Calculated properties

Experiment gives Sr2CuWO6 (I4/m) a volume of 12.32 Å³/atom (diffraction). Sr2CuWO6 in C2/m was studied in PBEsol, where its volume equals 12.4 Å³/atom.
A neutral O vacancy in La2SiO5 in P21/c (site 4e at 0.41 0.74 0.05, O-rich) was studied in r2SCAN, where its unrelaxed formation energy equals 6.10 eV and its change of net moment equals 0.0 μB.
TaNbCo3Cu in R3m ((0001) biaxial strain, ε_∥ = +3%, ε_⊥ = 0) was studied in PET-OMat-S (machine-learned potential) (remark: without LO-TO splitting), where its top optical phonon equals 345 cm-1.
The 119Sn Mössbauer spectrum of Y10Sn3Sb3 in P-62m was studied in r2SCAN, where its isomer shift against CaSnO3 or SnO2 (Sn) equals 1.78 mm/s, its quadrupole splitting (Sn) equals -0.82 mm/s, its field gradient Vzz (Sn) equals 9.87 ×10²¹ V/m² and its field gradient's asymmetry (Sn) equals 0.09.
Sc2Hf2Sn2N in I4/mmm was studied in r2SCAN, where its plasma frequency equals 2.83 eV, its rms Fermi velocity equals 3.07 ×10⁵ m/s, its resistivity times mean free path equals 20.5 ×10⁻¹⁶ Ω m², its lowest plasma frequency equals 2.68 eV, its highest plasma frequency equals 2.90 eV and its resistivity times mean free path along best axis equals 19.4 ×10⁻¹⁶ Ω m².
Within r2SCAN, the (0 1 1) face of Y4In2O in P21/m is found to have a surface energy of 0.98 J/m2.
Within r2SCAN+U, Ba3FeO5 in Pnma is found to have an elastic constant (C11) of 95.8 GPa, an elastic constant (C12) of 54.1 GPa, an elastic constant (C13) of 38.8 GPa, an elastic constant (C22) of 133 GPa, an elastic constant (C23) of 44.0 GPa and an elastic constant (C33) of 103 GPa.
Within r2SCAN, Cu2B2SeS3 in C2 (remark: signs depend on the cell's orientation) is found to have a piezoelectric strain coefficient (d34) of 1.1 pC/N and a piezoelectric strain coefficient (d36) of 0.2 pC/N.
CaIn2As2O7 in R32 was studied in r2SCAN+SOC, where its valence spin splitting equals 0.00 meV and its conduction spin splitting equals 0.00 meV.
Li2SrSbH in Cmcm was studied in r2SCAN, where its electron density of states mass equals 1.8 m_e, its effective density of conduction states at 300 K equals 6e+19 per cm³, its distance to the next conduction band equals 0.00 eV, its hole mass equals 0.35 m_e, its hole density of states mass equals 0.70 m_e and its effective density of valence states at 300 K equals 1.5e+19 per cm³.
NaInTe2 in I4/mcm was studied in r2SCAN+rVV10, where its mean electron mass equals 0.26 m_e.
A neutral molybdenum vacancy in Zr2MoN3 in C2/m (36-atom simulation cell, with respect to the elemental phases) was studied in MACE-MPA-0 (machine-learned potential), where its defect formation energy equals 0.25 eV.
Sc2AuSn in I4/mmm was studied in r2SCAN, where its net moment equals 0.00 μB/atom.
AuSbOS in P21 was studied in r2SCAN shifted to the HSE06 gap, where its refractive index at 589 nm (along b) equals 2.51, its refractive index at 589 nm (nearly perpendicular to the ab plane) equals 2.67 and its refractive index at 589 nm (at 9° from a) equals 2.69.
Within r2SCAN+SOC, LuCoSn in Pnma is found to have an orbital moments (spins along a, Lu) of -0.003 μB, an orbital moments (spins along a, Co) of 0.086 μB and an orbital moments (spins along c, Co) of 0.085 μB.
Within r2SCAN+U and HSE06, CrTa2O5N in Pmn21 (remark: signs depend on the cell's orientation) is found to have a piezoelectric stress coefficient (e15) of -1.55 C/m², a piezoelectric stress coefficient (e24) of -1.13 C/m², a piezoelectric stress coefficient (e31) of -0.70 C/m², a piezoelectric stress coefficient (e32) of -0.44 C/m² and a piezoelectric stress coefficient (e33) of -0.61 C/m².